Computed values

Calculations on Dy₃SnSe₂ (No. 71) with r2SCAN+rVV10, quasi-harmonic to first order, at constant pressure, with the electrons' part, if any yield a r2SCAN isobaric heat capacity at 300 K of 148.2 J/(mol K).
Calculations on Sn₃VO₅ (No. 14) with PET-OMat, harmonic, at constant volume, on a structure that the potential relaxed and DFT didn't yield a harmonic heat capacity at 298 K by a learned potential of 180.0 J/(mol K).
With PET-OMAD-S (machine-learned potential), we obtain for Sc₅AlN₆ (No. 164) a lowest zone-center optical phonon frequency (negative if imaginary) of 108.7 cm⁻¹, an isotropically averaged linear thermal expansion coefficient (TEC) at 300 K of 9.292 ×10⁻⁶ K⁻¹, an overall Grueneisen parameter (T = 300 K) of 1.944, a heat capacity Cp at 300 K of 227.5 J/(mol K) and a S(298.15 K) of 186.4 J/(mol K).
With PBEsol+DMFT, we obtain for Ti₃NiS₆ (No. 148) ((0001)-plane biaxial strain: +1.6%) a Sommerfeld parameter γ of 12.60 mJ/(mol K²). As measured, unstrained Ni0.3333TiS2 (alloy) has a Sommerfeld coefficient of 10 mJ/(mol K²).
With r2SCAN+rVV10, we obtain for melt-quenched amorphous tin silicon zinc indium oxide (Sn₀.₄₄Si₀.₂₉Zn₀.₁₅In₀.₁₂O₁.₇₉) (remark: a learned potential made the glass) a S_vib(300 K) of 2.24 k_B per atom and a zero-point energy per atom of 77.6 meV/atom.
Calculations on Hf₂ZrIr₉ (No. 123) with r2SCAN yield a convex hull distance ΔE_hull of 1 meV/atom, an atomisation energy per atom of 7.71 eV/atom, a DOS at the Fermi level of 0.67 per eV per atom, a band-structure Sommerfeld coefficient γ_band of 18.8 mJ/(mol K²), a volumetric mass density of 19.62 g/cm³ and a formation energy E_f calculated with spin–orbit coupling (SOC) of -0.825 eV/atom.
Calculations on monoclinic HfO2 (P21/c) with r2SCAN, harmonic, at constant volume yield a molar heat capacity at constant volume at 298 K (harmonic, r²SCAN) of 56.4 J/(mol K). Experiment gives it a heat capacity of 60.3 J/(mol K) (298.15 K, evaluated compilation).
With PBEsol+DMFT, we obtain for ScTiMn₄ (No. 216) a Sommerfeld parameter γ of 40.626 mJ/(mol K²).